Calculated properties

Q: What does r²SCAN with HSE06 band edges give for a hafnium vacancy in orthorhombic SrHfO3 (Pnma) (remark: further charges may be stable)?
A: The transition level (3−/4−) above Ev is 1.66 eV and the transition level (3−/4−) below Ec is 4.20 eV.

Q: What does r²SCAN+rVV10 give for C12H12N2 (P-1)?
A: The ⟨q_Bader⟩(C) is 0.13 e, the ⟨q_Bader⟩(H) is 0.09 e and the ⟨q_Bader⟩(N) is -1.31 e.

Task: estimate the r²SCAN with HSE06 band edges result for a substitutional indium impurity at the silicon site in TiFeRuSi (F-43m) (growth conditions giving the lowest defect formation energy).
Answer: formation energy at the VBM for charge state 0 1.77 eV and formation energy at the VBM for charge state -1 1.78 eV

Q: What does r²SCAN+rVV10 give for KBa3Hf2Nb2O12 (P4/mmm) (remark: the magnetic order is undecided)?
A: The largest site-resolved magnetic moment is 0.16 μ_B, the μ_0M_s is 0.03 T, the magnitude of the spin polarization at the Fermi level is 26 % and the energy change from FM to the most stable non-FM ordering is 0.0 meV per magnetic atom.

Q: What does r2SCAN give for Ca4Pd3Au (Pmm2)?
A: The single-crystal elastic constant C11 is 67.5 GPa, the single-crystal elastic constant C12 is 44.1 GPa, the single-crystal elastic constant C13 is 33.1 GPa, the single-crystal elastic constant C22 is 82.1 GPa, the single-crystal elastic constant C23 is 48.7 GPa and the single-crystal elastic constant C33 is 89.2 GPa.

Q: What does r²SCAN+U give for NaMnScF6 (P42nm)?
A: The energy above the convex hull is 4 meV/atom and the volumetric mass density is 3.26 g/cc.

Task: estimate the r2SCAN result for ScFe4Sn (F-43m).
Answer: calculated VBM–CBM gap 0.0 eV

Q: What does r2SCAN give for ScHf3Zr3 (P63/m)?
A: The mean Sc Bader volume is 13.5 Å3, the mean Hf Bader volume is 25.5 Å3 and the mean Zr Bader volume is 23.7 Å3.

Q: What does r2SCAN give for CdZnSeS (P3m1)?
A: The strongest IR peak position is 218 cm⁻¹, the intensity of the strongest IR band is 391 km/mol, the total infrared absorption intensity is 917 km/mol and the max. polar LO freq. is 305 cm⁻¹.

Q: What does r2SCAN give for Y3Au2Al4 (C2/m)?
A: The Im ε_inter at ħω = 3 eV is 12 and the Im ε_inter at ħω = 5 eV is 8.1.

Q: What does r2SCAN give for a neutral lithium vacancy (4-fold site) in Li2SO4 (Cmcm) (42-atom supercell) (remark: doubtful: the moment doesn't fit the electron count, so bands are partly filled on this k-mesh)?
A: The M_tot per cell is 0.772 μ_B and the max. atomic spin moment ms is 0.058 μ_B.

Task: estimate the r²SCAN+rVV10 result for HgCdIn2I4 (C2/m).
Answer: average electron effective mass 0.55 m_e

Task: estimate the r2SCAN result for TbP (Fm-3m).
Answer: unscreened plasma frequency 2.02 eV, Fermi-surface rms average of vF 6.65 ×10⁵ m/s and figure of merit ρ0λ 82.1 ×10⁻¹⁶ Ω m²

Q: What does r2SCAN give for CoP2 (P21/c)?
A: The electron effective mass at 32° from the normal to the bc plane is 0.58 m_e, the electron effective mass in a direction tilted 32 degrees from the c axis is 1.8 m_e and the electron effective mass me* along the b direction is 3.0 m_e.

Task: estimate the r2SCAN result for Sr2RhAl3 (P63/mmc).
Answer: ħω_p (intraband, unscreened) 3.52 eV, lowest bare plasma energy over all polarisations 2.78 eV, lowest volume plasmon energy Ep 12.77 eV, solar absorptivity of the opaque material 46 %, visible light transmittance of a 10 nm film 25 % and width of the energy range where the principal components of Re ε differ in sign 0.00 eV

Q: What does r2SCAN give for Ca2FePt3Ge4 (P-4m2)?
A: The size of the spin moment per iron atom with spin-orbit interaction included is 2.84 μ_B.

Q: What does HSE06 give for InGa3Al4As8 (C2) (external pressure of 3 GPa)?
A: The a is 11.31 angstrom, the unit-cell parameter b is 11.32 angstrom, the length of lattice vector c is 7.998 angstrom, the volumetric mass density is 4.726 g/cc, the mean nearest-neighbor separation is 2.436 angstrom and the minimum first-shell coordination distance d_min of Ga is 2.424 angstrom.

Task: estimate the r²SCAN+SOC result for Fe2AlB2 MAB phase.
Answer: total magnetic moment per atom 0.6 μB per atom
Measurements on it find a saturation moment per atom of 0.48 μB (2 K, saturation magnetisation).

Q: What does r²SCAN+rVV10 give for C6H11BrO2 (P21/c)?
A: The average electron effective mass is 8.70 m_e.

Q: What does r2SCAN give for Li2Tl2NpS4 (C2/m)?
A: The size of the spin moment per neptunium atom with spin-orbit interaction included is 2.79 μ_B and the total spin magnetic moment with spin-orbit coupling is 2.86 μB per formula unit.

Task: estimate the r2SCAN result for YNi9Si3 (C2/m).
Answer: single-crystal elastic constant C46 -3.9 GPa

Q: What does HSE06+D3 give for HgNO3 (P21)?
A: The calculated min. direct gap is 4.45 eV, the volumetric mass density is 5.61 g/cc and the energy above the convex hull of competing phases is 6 meV/atom.

Task: estimate the r²SCAN+U and HSE06 result for NaMoF6 (C2/m) (remark: has imaginary modes).
Answer: high-frequency dielectric constant 1.95, ε_ion 2.26, n 1.40, Δn 0.007, electronic zero-frequency reflectivity R(0) 0.027 and electronic contribution to the polarizability 7.61 Å³ per formula unit

Q: What does r²SCAN+rVV10 give for CsMnUS3 (Cmcm)?
A: The Mn atomic magnetic moment μ(Mn) is 3.85 μ_B and the U atomic magnetic moment μ(U) is -2.22 μ_B.